At the PBE0 level, the La_Hf–Ta_Hf center in baddeleyite-type HfO₂ (remark: the host may rearrange around La_Hf–Ta_Hf(+2)) shows a (2+/1+) defect level above the top of the valence band of 0.61 eV.

At the r2SCAN level, BeCdSn₂P₄ in I-4 (remark: doubtful) shows a conduction-band effective mass of 0.25 m₀.

According to r2SCAN, Cu2ZnTeO6 in C2/c has a stiffness coefficient c11 of 177 GPa, a stiffness coefficient c12 of 103 GPa, a stiffness coefficient c13 of 90.4 GPa, a stiffness coefficient c22 of 160 GPa, a stiffness coefficient c23 of 135 GPa and a stiffness coefficient c33 of 259 GPa.

At the HSE06 level, Ba₅SrS₂Se₄ in C2/m shows a lowest zone-center optical phonon frequency (negative if imaginary) of 60.06 cm^-1.

According to r2SCAN, YMn6Ga2Sn4 in P6/mmm has a colour parameter L* of 80, a colour parameter a* of 0.00, a b* value of 7 and a CIE 1976 a,b chroma of 7.

According to LDA, a neutral Te-on-S antisite (site 4 of 4) in a sheet of W2MoS4Te2 (27-atom cell) has a theoretical largest energy gap near the Fermi level of 1.468 eV and a theoretical energy separation between the highest filled and lowest empty states of 1.468 eV.

At the PBEsol level, Mg3RuGa3Ge2 in P-62m shows an atomic volume of 17.1 Å³/atom.

According to r2SCAN+rVV10 with HSE06 band edges, a film of ScAl₃(100) on ZnSnSb₂(100) (remark: this method failed a lab check: a barrier's change between two metals on one substrate) has a Φ_Bn of 0.382 eV and a Φ_Bp of -0.0197 eV.

At the r2SCAN level, Pt₅Ge₂ in C2/c shows an unscreened plasma frequency ω_p from the r²SCAN functional of 3.36 eV, a ρ(300 K) for 8 nm × 8 nm wire from r2SCAN of 44.9 uOhm cm, a phonon-limited resistivity at 77 K from the Ziman formula (r2SCAN) of 8.41 uOhm cm, a Drude mean free time of electrons at room temperature from the r2SCAN functional of 10.1 fs, a temperature coefficient of resistivity (TCR) due to electron-phonon scattering at room temperature, calculated with r2SCAN of 0.349 % per K and a ratio of the largest to the smallest principal resistivity of 1.80.

At the r2SCAN0 level, Co2MnSn in Fm-3m shows a heat of formation of -0.19 eV per atom. In the lab, it shows a formation enthalpy of -62.5 kJ/mol (at 298 K, by direct synthesis calorimetry).

According to r2SCAN+rVV10, Li₂LaSbSe₄ in Imma has a heat of formation of -1.32 eV per atom.

At the r2SCAN level, K2InBiCl6 in R3 (+1.12% shear strain between [11-20] and [0001]) shows a lowest zone-center optical phonon frequency (negative if imaginary) of 46.88 cm^-1, an average high-frequency dielectric constant of 3.388 and a static refractive index n(0) averaged over directions of 1.841.

According to r2SCAN, a Cs₂Hg₃I₈(130) slab in Cm has a surface energy of 0.10 J/m2.

At the PET-OMat-S (machine-learned potential) level, MoWSb₃ in Cm (under 4 GPa) shows an atomic volume of 20.8 Å³/atom.

At the r2SCAN+U+rVV10 level, Ti₂GeO₆ in P4₂/mnm shows an atomic volume of 10.0 Å³/atom.

At the r2SCAN level, Li₄Sr₃Ge₂N₆ in C2/m shows a root-mean-square displacement of Li along one axis at 0 K of 0.081 Å, a root-mean-square displacement of Sr along one axis at 0 K of 0.044 Å, a root-mean-square displacement of Ge along one axis at 0 K of 0.035 Å and a root-mean-square displacement of N along one axis at 0 K of 0.059 Å.

According to PBEsol+D3(BJ), AcScTeO6 in P312 (-2% uniaxial strain along [0001]) has an energy relative to the unstrained structure of 1.885 meV/atom and an axial stress under uniaxial loading (tensile positive) of -2.083 GPa.

At the r2SCAN level, CoGaAlS₄ in P4₁22 shows an atomic volume of 17.9 Å³/atom.

At the r2SCAN level, Ba₂CaB₂S₆ in C2/m (at 300 kelvin) shows a κ_lat of 1.3 W m-1 K-1, a k_L (no isotope scattering) of 1.3 W m-1 K-1, a phonon thermal conductivity for a grain size of 100 nm of 0.99 W m-1 K-1, a lattice heat diffusivity of 0.91 mm²/s, a volumetric heat capacity at constant volume of 1.44 MJ/(m³ K) and a heat-capacity-weighted anharmonic phonon linewidth as a percentage of frequency of 3.6.

At the HSE06 level, K₃HgF₆ in P2₁/c shows a theoretical band gap of 1.49 eV.

According to r2SCAN with spin–orbit coupling, holes in ZnBeS₂ in P-4m2 has a S at carrier concentration 1e+18 cm⁻³ and T = 900 K of 705 uV/K, a S at carrier concentration 1e+19 cm⁻³ and T = 900 K of 508 uV/K, a S at carrier concentration 1e+20 cm⁻³ and T = 900 K of 314 uV/K and a S at carrier concentration 1e+21 cm⁻³ and T = 900 K of 152 uV/K.

At the r2SCAN level, MgHfNiPt in F-43m shows a hafnium 5d density of states at the Fermi energy per eV per hafnium atom of 0.63, a nickel 3d density of states at the Fermi energy per eV per nickel atom of 0.47 and a platinum 5d density of states at the Fermi energy per eV per platinum atom of 0.23.

At the r2SCAN level, Zr₆PdAl₂ in P-62m (remark: metallic, and in good metals electrons carry most of the heat) shows a ratio of bulk to shear moduli (K/G) of 2.01, a P-wave velocity V_P of 5.43 km/s, a v_t of 2.97 km/s, an average speed of sound of 3.31 km/s, a T_Debye of 358 K and a minimal lattice thermal conductivity (k_min) of 0.83 W m-1 K-1.

At the HSE06 level, BN in F-43m shows a theoretical band gap of 5.92 eV. Experiment gives it a band gap of 6.3 eV (zincblende, single crystal, indirect, band edge emission).

According to BEEF-vdW, a (110) film of LaAgCu (about 8 Å thick (on the ordered crystal's own axes), with Lu for the outermost La) has a work function of 3.18 eV.

At the r2SCAN level, ErRu₂P₂ in I4/mmm shows an electron occupation of the 5d subshell per erbium atom of 2.1, an Er 5d-band center vs. E_F (occupied states) of -3.49 eV, an electron occupation of the 4d subshell per ruthenium atom of 7.4, a Ru 4d-band center vs. E_F (occupied states) of -3.32 eV, an electron occupation of the 3p subshell per phosphorus atom of 3.4 and a P 3p-band center vs. E_F (occupied states) of -5.65 eV.

According to r2SCAN+rVV10, Ba₂LaGeSe₅ in Cmc2₁ has a theoretical band gap of 0.00 eV.

According to r2SCAN+rVV10 with HSE06 band edges, V_N in C₁₄H₁₀N₆S₄Zn in P2₁2₁2 (Wyckoff site 4c, atomic coordinates 0.11, 0.05, 0.4) (remark: further charges may be stable) has a ZPL energy for hole capture by the 0 charge state of 1.10 eV, a lattice relaxation energy for hole capture by the 0 charge state of 0.53 eV, an average phonon energy for hole capture in charge state 0 of 79 meV, a classical energy barrier for hole capture by multiphonon emission at charge 0 of 0.16 eV, a peak photon energy emitted if hole capture by the 0 charge state is radiative of 0.57 eV and an emission bandwidth at room temperature for hole capture by a center of charge 0 of 0.50 eV.

According to r2SCAN+U, MnF₃ in P321 has an electron occupation of the 3d subshell per manganese atom of 4.7, a Mn 3d-band center vs. VBM (occupied states) of -3.83 eV, an electron occupation of the 2p subshell per fluorine atom of 5.6 and a F 2p-band center vs. VBM (occupied states) of -3.98 eV.

According to HSE06, Ti₈Ge₁₆O₄₇Se in P1 has a theoretical E_g (with SOC) of 3.31 eV and an E_compound − E_competing phases of 56 meV/atom.

At the r2SCAN level, CoCu₂Al₂ in I4/mmm shows an atomic volume of 13.0 Å³/atom.

At the r2SCAN level, La₃NiFeS₇ in P6₃ shows a max. atomic-sphere spin moment m_s of 3.52 μB, an average spin splitting in the highest 1 eV of occupied states of 0.023 eV, a mean spin splitting ⟨ΔE_s⟩ of the empty bands (lowest 1 eV) of 0.008 eV and an energy of the lowest competing magnetic order relative to the lowest altermagnetic order of 8.1 meV per magnetic atom.